1. Sc₃BC in R3̄m: r2SCAN cell volume per atom 16.1 Å^3/atom
2. LiZr₂N₃ (lithium zirconium nitride) in C2/m: PBEsol cell volume per atom 11.5 Å^3/atom
3. LiCu₂P₂ (lithium copper phosphide) in I4/mmm: PBE cell volume per atom 14.5 Å^3/atom [observed: volume 14.43 Å³/atom (diffraction)]
4. cassiterite (tin dioxide), external pressure of 4 GPa: PBEsol cell volume per atom 12.0 Å^3/atom [observed: SnO2 (P42/mnm) at ambient pressure: volume 11.92 Å³/atom (diffraction)]
5. LaGaN₂ (lanthanum gallium nitride) in I4̄2d: HSEsol cell volume per atom 14.1 Å^3/atom
6. K₃Au₃BiSb (potassium gold bismuth antimonide) in R3m: r2SCAN cell volume per atom 31.0 Å^3/atom
7. hexagonal molybdenum disilicide: r2SCAN cell volume per atom 13.3 Å^3/atom [observed: MoSi2 (I4/mmm): volume 13.42 Å³/atom (diffraction)]
8. YbIn₂Te₃ (ytterbium indium telluride) in I4/mmm: r2SCAN cell volume per atom 31.3 Å^3/atom
9. wurtzite InAs in P63mc: PET-OMAD-S+D3(BJ) (machine-learned potential) cell volume per atom 27.4 Å^3/atom [observed: InAs (F-43m): volume 27.79 Å³/atom (diffraction)]
10. strontium hydride chloride (SrHCl) in P4/nmm: r2SCAN+rVV10 cell volume per atom 19.2 Å^3/atom [observed: volume 19.50 Å³/atom (diffraction)]
11. intermetallic Ru₂Al₃ in I4/mmm: r2SCAN cell volume per atom 13.5 Å^3/atom
12. KLiMn2Si4O12 in C2: r2SCAN+U cell volume per atom 11.9 Å^3/atom [observed: KLiMn2Si4O12 (C2/m): volume 11.74 Å³/atom (diffraction)]
13. Na₂CrSiO₄ in P4/nmm: r2SCAN+U cell volume per atom 13.6 Å^3/atom
14. BaNiCuP₄ (barium nickel copper phosphide) in I4̄m2: r2SCAN cell volume per atom 18.1 Å^3/atom
15. WRuSi in F-43m: RPBE cell volume per atom 16.7 Å^3/atom
16. CsVO₂(SeO₃) in P2₁: r2SCAN cell volume per atom 18.6 Å^3/atom
17. LiMnF₄ (lithium manganese fluoride) in P2₁/c: PBE cell volume per atom 11.5 Å^3/atom
18. KIn₂S₃ (potassium indium sulfide) in P3̄m1: r2SCAN+rVV10 cell volume per atom 23.0 Å^3/atom
19. Sn₄AsSe₃ in Pm3̄m: r2SCAN cell volume per atom 26.3 Å^3/atom
20. β-copper(I) tetraiodomercurate(II): r2SCAN+rVV10 cell volume per atom 32.1 Å^3/atom [observed: volume 32.45 Å³/atom (diffraction)]
21. CaY3ScSi3 in P-31m: r2SCAN cell volume per atom 24.0 Å^3/atom
22. BaPbBr3Cl in P21/m: r2SCAN cell volume per atom 31.1 Å^3/atom
23. antifluorite magnesium silicide, -0.5% equibiaxial strain in (110): PBEsol cell volume per atom 20.9 Å^3/atom [observed: unstrained Mg2Si (Fm-3m): volume 21.34 Å³/atom (diffraction)]
24. LiMnAuAl in F-43m: r2SCAN cell volume per atom 14.8 Å^3/atom